DFT results

SevenNet-0+D3(BJ) (machine-learned potential) predicts that zinc telluride (P6_422, hexagonal) ((11-20)-plane biaxial strain: +2.4%) (remark: without LO-TO splitting) has a highest phonon wavenumber at q = 0 (without LO–TO splitting) of 166 cm^-1. Experimentally, unstrained ZnTe (F-43m) has a highest zone-centre phonon of 176.8 cm⁻¹ (inelastic neutron scattering at room temperature).

hybrid DFT (HSE06) gives Nb6Cr (C2/m, monoclinic) (ε_[100] = +1%, uniaxial) (remark: without LO-TO splitting) a highest phonon wavenumber at q = 0 (without LO–TO splitting) of 258 cm^-1.

DFT (PBEsol) predicts that Cs2NaYbF6 (Fm-3m) (remark: without LO-TO splitting) has a highest phonon wavenumber at q = 0 (without LO–TO splitting) of 484 cm^-1.

r²SCAN+U predicts that V3Mo(PO4)6 (P1, triclinic) (remark: without LO-TO splitting) has a highest phonon wavenumber at q = 0 (without LO–TO splitting) of 1194 cm^-1.

DFT (PBEsol) predicts that Y3Ru2Ni (P4/mmm, tetragonal) (remark: without LO-TO splitting) has a highest phonon wavenumber at q = 0 (without LO–TO splitting) of 224 cm^-1.

DFT (r2SCAN) gives RbHo2Cu3S5 (Cmcm, orthorhombic) (remark: without LO-TO splitting) a highest phonon wavenumber at q = 0 (without LO–TO splitting) of 349 cm^-1.

DFT (PBEsol) gives Y4SnAsS2 (P2/m) (remark: without LO-TO splitting) a highest phonon wavenumber at q = 0 (without LO–TO splitting) of 275 cm^-1.

rev-vdW-DF2 gives stannite copper cobalt tin sulfide (remark: without LO-TO splitting) a highest phonon wavenumber at q = 0 (without LO–TO splitting) of 321 cm^-1.

MACE-MPA-0 (machine-learned potential) predicts that Sn2Cd2S3Se (Pmm2) (remark: without LO-TO splitting) has a highest phonon wavenumber at q = 0 (without LO–TO splitting) of 225 cm^-1.

MACE-MPA-0 (machine-learned potential) gives BaAl2ZrO6 (P-3m1, trigonal) (remark: without LO-TO splitting) a highest phonon wavenumber at q = 0 (without LO–TO splitting) of 914 cm^-1.

DFT (r2SCAN) predicts that β1-NiZn (P4/mmm, tetragonal) (remark: without LO-TO splitting) has a highest phonon wavenumber at q = 0 (without LO–TO splitting) of 264 cm^-1.

DFT (r2SCAN) gives scandium carbodiimide (C2/m, monoclinic) (remark: without LO-TO splitting) a highest phonon wavenumber at q = 0 (without LO–TO splitting) of 2102 cm^-1.

DFT (r2SCAN) gives CdSnPAs (I212121) (+2% biaxial strain in the (100) plane) (remark: without LO-TO splitting) a highest phonon wavenumber at q = 0 (without LO–TO splitting) of 315 cm^-1.

r²SCAN+U gives KNaMnO2 (Cccm, orthorhombic) (remark: without LO-TO splitting) a highest phonon wavenumber at q = 0 (without LO–TO splitting) of 606 cm^-1.

hybrid DFT (HSE06) predicts that LiNi2P2 (I4/mmm) (remark: without LO-TO splitting) has a highest phonon wavenumber at q = 0 (without LO–TO splitting) of 511 cm^-1.

hybrid DFT (HSE06) predicts that GaAlBSb3 (Imm2) (remark: without LO-TO splitting) has a highest phonon wavenumber at q = 0 (without LO–TO splitting) of 521 cm^-1.

DFT (PBEsol) gives RhNi (P4/mmm, tetragonal) (remark: without LO-TO splitting) a highest phonon wavenumber at q = 0 (without LO–TO splitting) of 267 cm^-1.

hybrid DFT (HSE06) predicts that LuSbSe (I4/mmm, tetragonal) (remark: without LO-TO splitting) has a highest phonon wavenumber at q = 0 (without LO–TO splitting) of 170 cm^-1.

rVV10 gives 2H-SnS2 (P-3m1) (+0.75% shear strain between [0001] and [11-20]) (remark: without LO-TO splitting) a highest phonon wavenumber at q = 0 (without LO–TO splitting) of 313 cm^-1. When unstrained SnS2 (P-3m1) is measured, the highest zone-centre phonon is 339 cm⁻¹ (single crystal, room-temperature far-infrared reflectivity).

DFT (r2SCAN) gives LuPt2Si2 (P4/nmm, tetragonal) (remark: without LO-TO splitting) a highest phonon wavenumber at q = 0 (without LO–TO splitting) of 412 cm^-1.

DFT (PBEsol) predicts that In4Sb3Bi (P-43m, cubic) ((001)-plane biaxial strain: +1.5%) (remark: without LO-TO splitting) has a highest phonon wavenumber at q = 0 (without LO–TO splitting) of 165 cm^-1.

DFT (r2SCAN) predicts that L12 Ni3Co (Pm-3m, cubic) ((001)-plane biaxial strain: +2.4%) (remark: doubtful: the cells may be in different spin or electronic states, so their differences needn't come from the stated change; without LO-TO splitting) has a highest phonon wavenumber at q = 0 (without LO–TO splitting) of 305 cm^-1.

PET-MAD-S 1.6 (machine-learned potential) gives MgZnSeS (P1, triclinic) (remark: without LO-TO splitting) a highest phonon wavenumber at q = 0 (without LO–TO splitting) of 351 cm^-1.

r²SCANh gives MgGa(CN2)2(OH) (P1) (remark: without LO-TO splitting) a highest phonon wavenumber at q = 0 (without LO–TO splitting) of 3851 cm^-1.

DFT (r2SCAN) predicts that Zn3Hg2Te5 (R3m) (on the lattice of Cd3Hg2Te5) (remark: without LO-TO splitting) has a highest phonon wavenumber at q = 0 (without LO–TO splitting) of 165 cm^-1.

DFT (PBEsol) predicts that Ga4SnSb2Se (I-42m) (remark: without LO-TO splitting) has a highest phonon wavenumber at q = 0 (without LO–TO splitting) of 229 cm^-1.

DFT (PBEsol) predicts that Y4CSeS2 (P2/m, monoclinic) (remark: without LO-TO splitting) has a highest phonon wavenumber at q = 0 (without LO–TO splitting) of 405 cm^-1.

DFT (r2SCAN) gives In2Ti2O7 (C2/m, monoclinic) ((001)-plane biaxial strain: -3%) (remark: without LO-TO splitting) a highest phonon wavenumber at q = 0 (without LO–TO splitting) of 920 cm^-1.

DFT (PBEsol) predicts that Mn5Fe2Ni7 (P4/mmm) (remark: without LO-TO splitting) has a highest phonon wavenumber at q = 0 (without LO–TO splitting) of 287 cm^-1.

DFT-LDA predicts that beta-molybdenum digermanide (remark: without LO-TO splitting) has a highest phonon wavenumber at q = 0 (without LO–TO splitting) of 269 cm^-1.

DFT (r2SCAN) predicts that Nb4Rh4Ga2BiSb (I-4, tetragonal) (remark: without LO-TO splitting) has a highest phonon wavenumber at q = 0 (without LO–TO splitting) of 247 cm^-1.

r²SCAN+U gives nickel stannate (R3c, rhombohedral) (remark: without LO-TO splitting) a highest phonon wavenumber at q = 0 (without LO–TO splitting) of 691 cm^-1.